Calculated properties

DFT (r2SCAN) predicts that tetragonal GaMgBaNaSe₂S₂ (P-4, no. 81) has a net magnetic moment of 0.0 μB/atom.
hybrid DFT (HSE06) predicts that orthorhombic BiCa₂KO₅ (Immm, no. 71) has a lattice constant a of 4.152 Å, a lattice constant b of 6.021 Å, a lattice constant c of 11.08 Å, a density of 4.896 g/cm³ and a mean distance to the nearest neighbour of 2.212 Å.
HSE06 with spin-orbit coupling predicts that zinc-blende InAs (F-43m) has a band gap by HSE06 with spin-orbit coupling of 0.13 eV and an inversion energy by HSE06 (negative if inverted) of 0.13 eV.
HSE06+SOC gives the interface of Al₀.₃₁₂₅Ga₀.₆₈₇₅As₀.₅₆₂₅Sb₀.₄₃₇₅ with Al₀.₃₁₂₅In₀.₆₈₇₅As (substrate: GaAs₀.₃₇₅Sb₀.₆₂₅(001)) an electron barrier from the first layer into the second of -0.400 eV, a hole barrier from the first layer into the second of 0.360 eV, a computed first layer's gap of 1.026 eV and a computed second layer's gap of 0.987 eV.
DFT (r2SCAN) gives AgCu3O4 (P42/m) a mean phonon frequency (Ag) of 110 cm-1, a mean phonon frequency (Cu) of 230 cm-1 and a mean phonon frequency (O) of 422 cm-1.
DFT (PBEsol) gives Sr2AsCl (R-3m) a lowest optical phonon at the zone centre (negative if imaginary) of 87.11 cm⁻¹.
DFT (r2SCAN) predicts that tetragonal Zn₂MgO₃ (I-4m2, no. 119) (biaxially strained by -0.75% in the (110) plane) has a lattice constant a of 3.242 Å, a lattice constant c of 13.46 Å, a density of 4.768 g/cm³, a mean distance to the nearest neighbour of 1.967 Å, a shortest distance from Mg to its first shell of neighbours of 1.959 Å and a longest distance from Mg to its first shell of neighbours of 1.959 Å.
r2SCAN+U+rVV10, by a search for non-collinear orders gives hexagonal In₂FeCuO₅ (P-6m2, no. 187) a net moment with spins free to turn of 0.00 μB per formula unit.
DFT (r2SCAN) predicts that orthorhombic NiY₂S (Cmcm, no. 63) has a formation energy of -1.3 eV/atom.
r2SCAN+rVV10 gives C6H6N2O2S (P21/c) a distance to the next valence band of 0.00 eV.
DFT (r2SCAN) gives monoclinic FeMn₂Sr₈N₈ (C2/m, no. 12) a net magnetic moment of 0.0 μB/atom.
DFT (r2SCAN) predicts that rhombohedral Al₂Y₄La (R-3m, no. 166) has a shear modulus of 27.7 GPa, a Young's modulus of 69.9 GPa, a Poisson ratio of 0.26, a density of 4.57 g/cm³, a hydrostatic bulk modulus of 48.8 GPa and a universal anisotropy index of 1.7.
r2SCAN+rVV10 predicts that K6CdTe4 (P63mc) has a nearest neighbours (Cd–Te) of 2.86 Å and a nearest neighbours (K–Te) of 3.40 Å.
hybrid DFT (HSE06) predicts that Cs3SbO4 (Imm2) has a mean electron effective mass of 0.42 m_e.
AM05+SOC predicts that cubic PdCo₃C (Pm-3m, no. 221) has a density of states within about 0.2 eV of the Fermi level of 1.412 states/eV per atom, a largest spin moment on one atom of 1.258 μB and a largest orbital moment on one atom, in size of 0.070 μB.
DFT (r2SCAN) predicts that schreibersite (Fe₃P) has a bulk modulus of 179 GPa. In experiments on it, the bulk modulus is 162.1 GPa (single crystal, 300 K, single-crystal XRD in a diamond anvil cell with neon).
DFT (r2SCAN) predicts that Pr7Co6Al7 (P4/mbm) has a mean Bader basin volume (Pr) of 22.0 Å³, a mean Bader basin volume (Co) of 21.9 Å³ and a mean Bader basin volume (Al) of 17.7 Å³.
DFT (r2SCAN) predicts that monoclinic Zn₄Mg₂Ba₃ (C2/m, no. 12) has an elastic constant (C44) of 16.0 GPa, an elastic constant (C55) of 7.2 GPa, an elastic constant (C66) of 5.8 GPa, an elastic constant (C15) of -5.0 GPa, an elastic constant (C25) of 2.4 GPa and an elastic constant (C35) of 2.5 GPa.
r2SCAN+rVV10 gives monoclinic HfKPS₅ (C2/m, no. 12) a field gradient Vzz (K) of -1.74 ×10²¹ V/m², a field gradient's asymmetry (K) of 0.12, a quadrupole coupling size (K) of 2.54 MHz, a highest NQR line (K) of 1.27 MHz, a field gradient Vzz (Hf) of 7.93 ×10²¹ V/m² and a field gradient's asymmetry (Hf) of 0.92.
DFT (r2SCAN) gives tetragonal Nb₃Ta₂Zr (P4/mmm, no. 123) a unscreened plasma energy of free electrons of 6.43 eV, a least unscreened plasma energy over polarisations of 4.90 eV, a lowest plasmon of 13.30 eV, a plasmonic quality −ε1/ε2 at 633 nm of 0.48, a sunlight absorbed by an opaque piece of 31 % and a daylight through a 10 nm film of 32 %.
DFT (r2SCAN) predicts that monoclinic HoNaP₄O₁₂ (P2₁/c, no. 14) has a mean electron effective mass of 0.54 m_e.
r2SCAN+rVV10 predicts that TaMo3Se2S6 (Pmm2) has a colour CIELAB (L*) of 68, a colour CIELAB (a*) of -1, a colour CIELAB (b*) of -7 and a colour CIELAB (C*) of 7.
DFT (r2SCAN) predicts that AcUPu2O8 (Pmmm) has a sizes of spin moments (with spin-orbit coupling, U) of 0.70 μB, a sizes of spin moments (with spin-orbit coupling, Pu) of 3.55 μB and a net spin moment (with spin-orbit coupling) of 8.63 μB per formula unit.
DFT (r2SCAN) predicts that Y3Cu2Ag4 (C2/m) has a field gradient Vzz (Cu) of 5.86 ×10²¹ V/m², a field gradient's asymmetry (Cu) of 0.24, a quadrupole coupling size (Cu) of 31.2 MHz and a highest NQR line (Cu) of 15.7 MHz.
r2SCAN+rVV10 gives rhombohedral W₂CrSe₂S₄ (R3m, no. 160) a mean electron effective mass of 1.60 m_e.
B3LYP predicts that cubic K₂ZnC₄N₄ (Fd-3m, no. 227) has an isotropic shear modulus of 5.11 GPa, an isotropic Young's modulus of 13.9 GPa, an isotropic Poisson's ratio of 0.360, an elastic constant C11 of 25.1 GPa, an elastic constant C12 of 12.3 GPa and an elastic constant C13 of 12.3 GPa.
DFT (r2SCAN) predicts that Fe3Al5 (P4/mmm) (remark: metallic, and in good metals electrons carry most of the heat) has a bulk over shear modulus of 1.18, a longitudinal sound speed of 7.27 km/s, a transverse sound speed of 4.58 km/s, a mean sound speed of 5.04 km/s, a Debye temperature of 647 K and a minimum lattice thermal conductivity of 1.7 W/(m K).
r2SCAN+U gives monoclinic FeLiSi₂O₆ (C2/c, no. 15) a nearest neighbours (Si–O) of 1.60 Å, a nearest neighbours (Fe–O) of 1.92 Å and a nearest neighbours (Li–O) of 2.02 Å.
DFT (r2SCAN) gives cubic perovskite CaRbH₃ an energy above hull of 9 meV/atom, a cohesive energy of 2.46 eV/atom and a density of 2.32 g/cm³.
hybrid DFT (HSE06) gives orthorhombic Ca₂SiS₄ (Pnma, no. 62) a computed band gap of 4.2 eV.
DFT (r2SCAN) gives Ca3LaP2N (Immm) a gap slope with pressure of -43.4 meV/GPa, a computed gap slope with log volume of 2.88 eV, a computed least direct gap slope with log volume of 3.17 eV and a hydrostatic bulk modulus of 66.3 GPa.
DFT (PBEsol) predicts that TaVWRu (P4mm) (-4.5% uniaxial strain along [110]) has a density of states within about 0.2 eV of the Fermi level of 0.505 states/eV per atom, a mean Fermi velocity of 3.443 10⁵ m/s, an energy relative to the unstrained cell of 26.48 meV/atom and a uniaxial stress, positive in tension of -12.38 GPa.